According to PET-OMAD-S (machine-learned potential), D022 TiAl3 (space group I4/mmm) (at 6 GPa) has a lowest optical phonon at the zone centre (negative if imaginary) of 219.6 cm⁻¹, a mean linear thermal expansion coefficient at 300 K of 8.798 10⁻⁶/K, a thermal expansion coefficient across the c axis at 300 K of 8.030 10⁻⁶/K, a thermal expansion coefficient along the c axis at 300 K of 10.33 10⁻⁶/K, a mean Grüneisen parameter at 300 K of 1.342 and a heat capacity at constant pressure at 300 K of 87.20 J/(mol K). In experiments on TiAl3 (I4/mmm) at ambient pressure, the linear thermal expansion coefficient is 14 10⁻⁶/K. In experiments on TiAl3 (I4/mmm) at ambient pressure, the heat capacity is 90.48 J/(mol K) (powder, 298.15 K, adiabatic calorimetry).
At the DFT-PBEsol level, TlBiS2 (thallium bismuth sulfide) (space group R-3m) (at 6 GPa) shows a lowest optical phonon at the zone centre (negative if imaginary) of 58.79 cm⁻¹, a mean linear thermal expansion coefficient at 300 K of 9.500 10⁻⁶/K, a mean Grüneisen parameter at 300 K of 1.252, a heat capacity at constant pressure at 300 K of 96.32 J/(mol K) and an entropy at 298.15 K of 164.56 J/(mol K).